First-principles data

* neodymium pyrosilicate (Nd2Si2O7) (C2/m), temperature: 300: Boltzmann equation in PET-OMat, on a structure that the potential relaxed and DFT didn't mean lattice thermal conductivity at 300 K by the Boltzmann equation in a learned potential 4.86 W/(m K), lattice thermal conductivity in its best direction at 300 K by the Boltzmann equation in a learned potential 6.94 W/(m K), lattice thermal conductivity in its worst direction at 300 K by the Boltzmann equation in a learned potential 3.45 W/(m K), ratio of the best direction's lattice thermal conductivity to the worst's at 300 K by the Boltzmann equation in a learned potential 2.01, mean lattice thermal conductivity with one isotope of each element at 300 K by the Boltzmann equation in a learned potential 4.90 W/(m K), mean width of the phonons, as a share of their frequency, at 300 K by the Boltzmann equation in a learned potential 2.46 % [experimental value: Nd2Si2O7 (P41): thermal conductivity 1.2 W/(m K) (polycrystal, 295 K, steady-state thermoreflectance)]